| compound | space group | case | functional | remark | result | measured |
|---|---|---|---|---|---|---|
| BaMg2Bi2 | P-3m1, #164 | T/K = 600 | r2SCAN+rVV10 | - | lattice contribution to the thermal conductivity 3.0 W/m·K; isotope-pure lattice thermal conductivity (LTC) 3.0 W/m·K; lattice thermal conductivity at a grain size of 100 nm 2.4 W/m·K; lattice thermal diffusivity 2.5 mm²/s; isochoric heat capacity Cv 1.21 MJ/(m³ K); heat-capacity-weighted anharmonic linewidth (% of frequency) 1.9 | - |
| CaFe2O4-type BaDy2S4 | - | T/K = 600 | r2SCAN+rVV10 | - | lattice contribution to the thermal conductivity 1.8 W/m·K; isotope-pure lattice thermal conductivity (LTC) 1.8 W/m·K; lattice thermal conductivity at a grain size of 100 nm 1.4 W/m·K; lattice thermal diffusivity 1.1 mm²/s; isochoric heat capacity Cv 1.60 MJ/(m³ K); heat-capacity-weighted anharmonic linewidth (% of frequency) 3.8 | - |
| VFe4AlSi2 | R-3m, #166 | T/K = 300 | DFT (r2SCAN) | - | phonon thermal conductivity along the a axis 54 W/m·K; lattice thermal conductivity along the b axis 54 W/m·K; c-axis lattice thermal conductivity 49 W/m·K | - |
| inverse spinel magnesium gallate | Imma, #74 | T/K = 600 | DFT (r2SCAN) | - | lattice contribution to the thermal conductivity 13 W/m·K; isotope-pure lattice thermal conductivity (LTC) 13 W/m·K; lattice thermal conductivity at a grain size of 100 nm 7.4 W/m·K; lattice thermal diffusivity 3.4 mm²/s; isochoric heat capacity Cv 3.76 MJ/(m³ K); heat-capacity-weighted anharmonic linewidth (% of frequency) 2.5 | - |
| CaCd2Sb2 | P-3m1, #164 | T/K = 300 | r2SCAN+rVV10 | - | lattice contribution to the thermal conductivity 2.2 W/m·K; isotope-pure lattice thermal conductivity (LTC) 2.2 W/m·K; lattice thermal conductivity at a grain size of 100 nm 1.5 W/m·K; lattice thermal diffusivity 1.5 mm²/s; isochoric heat capacity Cv 1.42 MJ/(m³ K); heat-capacity-weighted anharmonic linewidth (% of frequency) 3.6 | thermal conductivity 1.06 W/(m K) (295 K, less the electrons' part, measured total less a negligible Wiedemann-Franz part) |
| BiMgCo3O8 | R-3m, #166 | T/K = 300 | r2SCAN+U | - | lattice contribution to the thermal conductivity 24 W/m·K; isotope-pure lattice thermal conductivity (LTC) 24 W/m·K; lattice thermal conductivity at a grain size of 100 nm 12 W/m·K; lattice thermal diffusivity 9.1 mm²/s; isochoric heat capacity Cv 2.60 MJ/(m³ K); heat-capacity-weighted anharmonic linewidth (% of frequency) 0.68 | - |
| BaAsSe3 | P21/c, #14 | T/K = 300 | r2SCAN+rVV10 | - | lattice contribution to the thermal conductivity 0.91 W/m·K; isotope-pure lattice thermal conductivity (LTC) 0.91 W/m·K; lattice thermal conductivity at a grain size of 100 nm 0.69 W/m·K; lattice thermal diffusivity 0.69 mm²/s; isochoric heat capacity Cv 1.32 MJ/(m³ K); heat-capacity-weighted anharmonic linewidth (% of frequency) 2.3 | - |
| MgTi2O2(PO4)2 | P21/c, #14 | T/K = 300 | DFT (r2SCAN) | - | phonon thermal conductivity along the a axis 5.9 W/m·K; lattice thermal conductivity along the b axis 5.4 W/m·K; c-axis lattice thermal conductivity 5.4 W/m·K | - |
| inverse trirutile Cr2WO6 | - | T/K = 300 | r2SCAN+U | - | lattice contribution to the thermal conductivity 27 W/m·K; isotope-pure lattice thermal conductivity (LTC) 27 W/m·K; lattice thermal conductivity at a grain size of 100 nm 12 W/m·K; lattice thermal diffusivity 9.4 mm²/s; isochoric heat capacity Cv 2.85 MJ/(m³ K); heat-capacity-weighted anharmonic linewidth (% of frequency) 0.84 | - |
| Sr6TeSe3S2 | C2/m, #12 | T/K = 600 | r2SCAN+rVV10 | - | phonon thermal conductivity along the a axis 2.3 W/m·K; lattice thermal conductivity along the b axis 2.7 W/m·K; c-axis lattice thermal conductivity 2.3 W/m·K | - |
| La3CuGeS7 | P63, #173 | T/K = 300 | DFT (r2SCAN) | - | lattice contribution to the thermal conductivity 2.5 W/m·K; isotope-pure lattice thermal conductivity (LTC) 2.5 W/m·K; lattice thermal conductivity at a grain size of 100 nm 1.5 W/m·K; lattice thermal diffusivity 1.5 mm²/s; isochoric heat capacity Cv 1.66 MJ/(m³ K); heat-capacity-weighted anharmonic linewidth (% of frequency) 1.8 | - |
| La2CoMnO6 | P21/c | at 300 K | r2SCAN+U | - | phonon thermal conductivity along the a axis 4.9 W/m·K; lattice thermal conductivity along the b axis 4.2 W/m·K; c-axis lattice thermal conductivity 4.4 W/m·K | - |
| Ba3Mg2Sb4 | C2/m, #12 | T/K = 300 | r2SCAN+rVV10 | metallic, and in good metals electrons carry most of the heat; the lattice part leaves out scattering by electrons, so may be too high | phonon thermal conductivity along the a axis 1.9 W/m·K; lattice thermal conductivity along the b axis 2.4 W/m·K; c-axis lattice thermal conductivity 1.9 W/m·K | - |
| Pt2IrO6 | C2/m, #12 | T/K = 600 | r2SCAN+rVV10 | - | lattice contribution to the thermal conductivity 46 W/m·K; isotope-pure lattice thermal conductivity (LTC) 46 W/m·K; lattice thermal conductivity at a grain size of 100 nm 28 W/m·K; lattice thermal diffusivity 14 mm²/s; isochoric heat capacity Cv 3.22 MJ/(m³ K); heat-capacity-weighted anharmonic linewidth (% of frequency) 0.67 | - |
| LaSiO3F | P-62c, #190 | T/K = 600 | DFT (r2SCAN) | - | lattice contribution to the thermal conductivity 1.4 W/m·K; isotope-pure lattice thermal conductivity (LTC) 1.4 W/m·K; lattice thermal conductivity at a grain size of 100 nm 1.3 W/m·K; lattice thermal diffusivity 0.48 mm²/s; isochoric heat capacity Cv 2.83 MJ/(m³ K); heat-capacity-weighted anharmonic linewidth (% of frequency) 4.6 | - |
| Ba2YInO5 | Cmc21, #36 | T/K = 600 | DFT (r2SCAN) | - | phonon thermal conductivity along the a axis 2.1 W/m·K; lattice thermal conductivity along the b axis 1.2 W/m·K; c-axis lattice thermal conductivity 1.0 W/m·K | - |
| BaAl2Se2S2 | Cccm, #66 | T/K = 300 | r2SCAN+rVV10 | - | phonon thermal conductivity along the a axis 4.0 W/m·K; lattice thermal conductivity along the b axis 2.4 W/m·K; c-axis lattice thermal conductivity 1.8 W/m·K | - |
| BaMg2Sb2 | I4/mmm, #139 | T/K = 600 | r2SCAN+rVV10 | - | lattice contribution to the thermal conductivity 1.1 W/m·K; isotope-pure lattice thermal conductivity (LTC) 1.1 W/m·K; lattice thermal conductivity at a grain size of 100 nm 0.94 W/m·K; lattice thermal diffusivity 0.82 mm²/s; isochoric heat capacity Cv 1.34 MJ/(m³ K); heat-capacity-weighted anharmonic linewidth (% of frequency) 4.9 | - |
| Zn2SnSe4 | I-4, #82 | T/K = 300 | r2SCAN+rVV10 | - | phonon thermal conductivity along the a axis 6.4 W/m·K; lattice thermal conductivity along the b axis 6.4 W/m·K; c-axis lattice thermal conductivity 5.9 W/m·K | - |
| HfZrON2 | I4mm, #107 | T/K = 300 | DFT (r2SCAN) | - | phonon thermal conductivity along the a axis 25 W/m·K; lattice thermal conductivity along the b axis 25 W/m·K; c-axis lattice thermal conductivity 13 W/m·K | - |
| stannite-type copper zinc silicon selenide | - | T/K = 600 | DFT (r2SCAN) | - | lattice contribution to the thermal conductivity 2.5 W/m·K; isotope-pure lattice thermal conductivity (LTC) 2.5 W/m·K; lattice thermal conductivity at a grain size of 100 nm 1.5 W/m·K; lattice thermal diffusivity 1.3 mm²/s; isochoric heat capacity Cv 1.92 MJ/(m³ K); heat-capacity-weighted anharmonic linewidth (% of frequency) 5.2 | - |
| Cu2WTe4 | P-42m | at 300 K | r2SCAN+rVV10 | - | lattice contribution to the thermal conductivity 3.2 W/m·K; isotope-pure lattice thermal conductivity (LTC) 3.3 W/m·K; lattice thermal conductivity at a grain size of 100 nm 1.9 W/m·K; lattice thermal diffusivity 2.3 mm²/s; isochoric heat capacity Cv 1.40 MJ/(m³ K); heat-capacity-weighted anharmonic linewidth (% of frequency) 1.0 | - |
| B8O | Pm | at 300 K | DFT (r2SCAN) | - | phonon thermal conductivity along the a axis 120 W/m·K; lattice thermal conductivity along the b axis 110 W/m·K; c-axis lattice thermal conductivity 110 W/m·K | - |
| Ba3HfSn2O9 | P-3m1, #164 | T/K = 300 | DFT (r2SCAN) | - | lattice contribution to the thermal conductivity 7.2 W/m·K; isotope-pure lattice thermal conductivity (LTC) 7.3 W/m·K; lattice thermal conductivity at a grain size of 100 nm 4.9 W/m·K; lattice thermal diffusivity 3.0 mm²/s; isochoric heat capacity Cv 2.40 MJ/(m³ K); heat-capacity-weighted anharmonic linewidth (% of frequency) 1.9 | - |
| CaAlSiH | P3m1, #156 | T/K = 300 | DFT (r2SCAN) | - | phonon thermal conductivity along the a axis 9.3 W/m·K; lattice thermal conductivity along the b axis 9.3 W/m·K; c-axis lattice thermal conductivity 6.6 W/m·K | - |
| CsSb(PO4)2 | P-3 | at 300 K | DFT (r2SCAN) | - | lattice contribution to the thermal conductivity 2.3 W/m·K; isotope-pure lattice thermal conductivity (LTC) 2.3 W/m·K; lattice thermal conductivity at a grain size of 100 nm 1.9 W/m·K; lattice thermal diffusivity 1.3 mm²/s; isochoric heat capacity Cv 1.76 MJ/(m³ K); heat-capacity-weighted anharmonic linewidth (% of frequency) 2.2 | - |
| BaLaCuS3 | Pnma, #62 | T/K = 300 | r2SCAN+rVV10 | - | phonon thermal conductivity along the a axis 1.6 W/m·K; lattice thermal conductivity along the b axis 2.7 W/m·K; c-axis lattice thermal conductivity 1.3 W/m·K | - |
| BaCaAgBi | F-43m, #216 | T/K = 300 | r2SCAN+rVV10 | - | lattice contribution to the thermal conductivity 0.68 W/m·K; isotope-pure lattice thermal conductivity (LTC) 0.69 W/m·K; lattice thermal conductivity at a grain size of 100 nm 0.56 W/m·K; lattice thermal diffusivity 0.54 mm²/s; isochoric heat capacity Cv 1.27 MJ/(m³ K); heat-capacity-weighted anharmonic linewidth (% of frequency) 4.9 | - |
| Li2CdSnS4 | Pmn21 | at 300 K | DFT (r2SCAN) | - | phonon thermal conductivity along the a axis 7.8 W/m·K; lattice thermal conductivity along the b axis 3.3 W/m·K; c-axis lattice thermal conductivity 5.6 W/m·K | - |
| SrLaCuS3 | Pnma, #62 | T/K = 600 | DFT (r2SCAN) | - | lattice contribution to the thermal conductivity 1.2 W/m·K; isotope-pure lattice thermal conductivity (LTC) 1.2 W/m·K; lattice thermal conductivity at a grain size of 100 nm 1.1 W/m·K; lattice thermal diffusivity 0.68 mm²/s; isochoric heat capacity Cv 1.82 MJ/(m³ K); heat-capacity-weighted anharmonic linewidth (% of frequency) 6.5 | - |
| IrSiS | P21/c, #14 | T/K = 300 | DFT (r2SCAN) | - | phonon thermal conductivity along the a axis 27 W/m·K; lattice thermal conductivity along the b axis 34 W/m·K; c-axis lattice thermal conductivity 30 W/m·K | - |
| SrGe2O5 | Cmce, #64 | T/K = 300 | DFT (r2SCAN) | - | phonon thermal conductivity along the a axis 4.7 W/m·K; lattice thermal conductivity along the b axis 2.5 W/m·K; c-axis lattice thermal conductivity 1.6 W/m·K | - |